DFT results

[HSE06] Na₂WO₄ (Fd3̄m): calculated VBM–CBM gap = 6.76 eV
[HSE06+D3(BJ)] Hf₃Se₄Te₂ (C2/m), under 2 GPa pressure: calculated VBM–CBM gap = 0.28 eV
[HSE06+D3(BJ)] C₄Cl₄S₃ (P1̄), under 3 GPa pressure: calculated VBM–CBM gap = 2.71 eV
[HSE06] full-Heusler Sr₂AuBi: calculated VBM–CBM gap = 0.65 eV
[r2SCAN] CaCdVO₃Te (P2₁): calculated VBM–CBM gap = 0.96 eV
[HSE06] AcI2Cl (Cmcm): calculated VBM–CBM gap = 4.05 eV
[TASK] Ga₂CO (P4̄m2), same cell size and shape as Al₂CO: calculated VBM–CBM gap = 1.91 eV
[PBEsol] LuZnPO (R3̄m), same cell size and shape as LaZnPO: calculated VBM–CBM gap = 0.60 eV
[WC] WRhNi2 (I4/mmm), -1% biaxial strain in the (100) plane: calculated VBM–CBM gap = 0.00 eV
[HSE06+D3] C₈H₈N₂O₂ (C2/c), under 3 GPa pressure: calculated VBM–CBM gap = 3.37 eV
[LDA] delafossite CuGaO₂(101̄0) surface (R3̄m), film thickness 6.0 Å: calculated VBM–CBM gap = 0.00 eV [measured: bulk CuGaO2 (R-3m): band gap 2.55 eV (powder, optical absorption)]
[r2SCAN] LaInGaSn (Pmmm): calculated VBM–CBM gap = 0.00 eV